First-principles data

* Ag3In2GaSe6 [C2]: r2SCAN+rVV10 volume 26.5 A^3/atom
* Be3 N2 [P6_3/mmc]: rMS-RPBEl volume 7.0 A^3/atom; vs measured: Be3 N2 (Ia-3): volume 6.75 Å³/atom (diffraction)
* zinc-blende SiGe [F-43m]: hybrid DFT (HSE06) volume 21.4 A^3/atom
* B2 Fe2 O7 Sr1 [R32]: r2SCAN+U hole effective mass in the ab plane 8.0 m_0, hole effective mass along c 33 m_0
* Ba2Ag6InAl [C2/m]: DFT (r2SCAN) L* (CIELAB colour) 84, CIELAB red-green coordinate a* -4, b* 9, C* 10
* Ni1 O2 V1 [P2_1/m]: DFT (r2SCAN) calculated VBM–CBM gap 0.00 eV
* SrHf0.25Sn0.75O3 [I4/mcm], randomly substituted solid solution: hybrid DFT (HSE06) (remark: The cell didn't keep the structure that is given, since the atoms of one kind of site moved 0.32 Å together, so its values are those of a distorted form) calculated VBM–CBM gap 4.27 eV
* Cu1 S5 Sb2 Sc1 [Cmc2_1], substitutional F impurity at the S site, site 4a at 0 0.15 0.43, in the growth that favours it most: r2SCAN+rVV10 with HSE06 band edges defect formation energy at the valence band maximum (q = +1) 0.47 eV, defect formation energy at the valence band maximum (q = 0) 1.79 eV, defect formation energy at the valence band maximum (q = -1) 2.76 eV
* Cs2 Ni3 S4 [Fmmm]: r2SCAN shifted to the HSE06 gap zero-frequency electronic refractive index 2.34, ε_∞ 5.46, index of refraction n for 589 nm light 2.53, long-wavelength Δn 0.187, refractive-index anisotropy at 589 nm 0.219, optical absorption edge at 1 μm⁻¹ (direct transitions only) 2.83 eV
* Ca2YAg3 [Cmmm]: DFT (r2SCAN) Ca 3d partial density of states at the Fermi level per eV per Ca atom 0.55, Y 4d partial density of states at the Fermi level per eV per Y atom 1.14, Ag 4d partial density of states at the Fermi level per eV per Ag atom 0.041
* C13H13CuKN2O3S [P-1]: r2SCAN+rVV10 nearest-neighbour C–H distance 1.08 Å, nearest-neighbour C–N distance 1.18 Å, nearest-neighbour C–O distance 1.24 Å, nearest-neighbour spacing d(C–C) 1.38 Å, nearest-neighbour C–S distance 1.61 Å, nearest-neighbour Cu–O distance 1.91 Å
* Se3 Si1 Tl2 [P-1], -0.8% biaxial strain in the (001) plane: SevenNet-0 (machine-learned potential) lowest zone-center optical phonon frequency (negative if imaginary) 17.91 cm^-1
* C1 N2 V1 W2 [C2], at 5 GPa: DFT (PBEsol) electronic density of states near the Fermi level (within about 0.2 eV) 0.339 states/eV per atom
* Bi1 O6 Ra2 Tl1 [I4/m]: DFT (r2SCAN) mean Bader charge on thallium atoms 1.64 e, mean Bader charge on radium atoms 1.64 e, mean Bader charge on bismuth atoms 2.53 e, mean Bader charge on oxygen atoms -1.24 e
* P21/c SrNb2O6(010) on F-43m AlAs(110): r2SCAN+rVV10 interfacial work of separation 0.838 J m-2, shortest nearest-neighbour distance across the interface 1.80 Å, interface dipole barrier -0.678 eV
* Al1 Ba1 La1 O6 Ti1(1 0 0) surface [P4bm]: DFT (PBEsol) surface energy per unit area 1.23 J m-2
* Au1 K1 S5 [Ibam], vacant Au site: r2SCAN with HSE06 band edges (remark: From another starting structure this defect rearranged the whole cell, so a lower form exists, its energies are upper limits, and its levels may be wrong) luminescence band width at 300 K for capture of an electron by the defect with charge 0 0.46 eV
* Cd3 Ni2 Zr1 [P6/mmm]: PET-OMat-S (machine-learned potential) lowest zone-center optical phonon frequency (negative if imaginary) -55.37 cm^-1
* Mg4 Se1 Te4 Zn1 [Cm]: PBEsol+D4 electron effective mass 0.15 m_0
* PtCu4Au4 [I4/mmm]: DFT (r2SCAN) imaginary part of the interband dielectric function at 0.5 eV 60, imaginary part of the interband dielectric function at 0.75 eV 43, imaginary part of the interband dielectric function at 1 eV 45, imaginary part of the interband dielectric function at 1.25 eV 26, imaginary part of the interband dielectric function at 1.5 eV 18, imaginary part of the interband dielectric function at 2 eV 13
* Ge1 Si3 [Pmmn]: SCAN0 calculated VBM–CBM gap 1.83 eV
* AgCd2AlO4 [I-42m], Cd vacancy, in equilibrium with the phases into which the crystal would decompose: r2SCAN with HSE06 band edges (remark: further charges may be stable) defect formation energy at the valence band maximum (q = -1) 3.97 eV, defect formation energy at the valence band maximum (q = -2) 5.18 eV
* La8RuAg2C [P-1]: DFT (r2SCAN) net magnetization 0.029 T, DOS spin polarization at E_F -4 %
* Ru1 Sc1 Sn1 [P4/nmm]: DFT (r2SCAN) n(Sc 3d) per atom summed over filled states 1.7, occupied Sc 3d band centre relative to E_F -2.01 eV, n(Ru 4d) per atom summed over filled states 7.5, occupied Ru 4d band centre relative to E_F -2.22 eV, n(Sn 5s) per atom summed over filled states 1.4, occupied Sn 5s band centre relative to E_F -7.79 eV